1. Pd12NbTi3 (space group P4/mmm): DFT (r2SCAN) E above hull 42 meV per atom, cohesive energy 4.92 eV atom⁻¹, Fermi-level density of states 0.59 per eV per atom, γ_bare 22.2 mJ/(mol K²), calculated density 10.53 g/cc
2. ZnNiSr2N (space group P4/mmm): DFT (r2SCAN) E above hull 128 meV per atom, cohesive energy 3.28 eV atom⁻¹, Fermi-level density of states 0.45 per eV per atom, γ_bare 5.30 mJ/(mol K²), calculated density 4.94 g/cc
3. Zn2Pd3Ti (space group P4/mmm): DFT (r2SCAN) E above hull 25 meV per atom, cohesive energy 3.92 eV atom⁻¹, Fermi-level density of states 0.36 per eV per atom, γ_bare 5.16 mJ/(mol K²), calculated density 9.55 g/cc
4. Ti4Zr3As4 (space group Immm): DFT (r2SCAN) E above hull 96 meV per atom, cohesive energy 5.31 eV atom⁻¹, Fermi-level density of states 0.54 per eV per atom, γ_bare 14.0 mJ/(mol K²), calculated density 6.48 g/cc
5. Cu8Sc3Ca (space group P3m1): DFT (r2SCAN) E above hull 44 meV per atom, cohesive energy 3.95 eV atom⁻¹, Fermi-level density of states 0.65 per eV per atom, γ_bare 18.5 mJ/(mol K²), calculated density 6.20 g/cc
6. Hf4VSn3 (space group I4/mcm): DFT (r2SCAN) E above hull 56 meV per atom, cohesive energy 5.34 eV atom⁻¹, Fermi-level density of states 0.52 per eV per atom, γ_bare 9.92 mJ/(mol K²), calculated density 11.18 g/cc, E_form (SOC) -0.355 eV atom⁻¹
7. LaGe (space group Cmcm): DFT (r2SCAN) E above hull 0.0 meV per atom, cohesive energy 4.85 eV atom⁻¹, Fermi-level density of states 0.63 per eV per atom, γ_bare 2.96 mJ/(mol K²), calculated density 6.52 g/cc [experiment: LaGe (Pnma): Sommerfeld coefficient 5 mJ/(mol K²) (from the heat capacity, on a single crystal)]
8. Sc6AlAs2Se3 (space group C2/m): DFT (r2SCAN) E above hull 78 meV per atom, cohesive energy 4.91 eV atom⁻¹, Fermi-level density of states 0.30 per eV per atom, γ_bare 8.5 mJ/(mol K²), calculated density 4.54 g/cc
9. Rh6Mg5La (space group Cmmm): DFT (r2SCAN) E above hull 21 meV per atom, cohesive energy 4.26 eV atom⁻¹, Fermi-level density of states 0.44 per eV per atom, γ_bare 12.6 mJ/(mol K²), calculated density 7.61 g/cc
10. Rb3Ag2VBr9 (space group P-3m1): r²SCAN+U+rVV10 E above hull 28 meV per atom, Fermi-level density of states 0.16 per eV per atom, γ_bare 5.5 mJ/(mol K²), calculated density 4.52 g/cc
11. CoCrV6 (space group Pm-3): DFT (r2SCAN) E above hull 40 meV per atom, cohesive energy 4.57 eV atom⁻¹, Fermi-level density of states 0.91 per eV per atom, γ_bare 17.04 mJ/(mol K²), calculated density 6.84 g/cc
12. Ru3Cr2V3 (space group Immm): DFT (r2SCAN) E above hull 53 meV per atom, cohesive energy 5.18 eV atom⁻¹, Fermi-level density of states 0.76 per eV per atom, γ_bare 14.40 mJ/(mol K²), calculated density 8.75 g/cc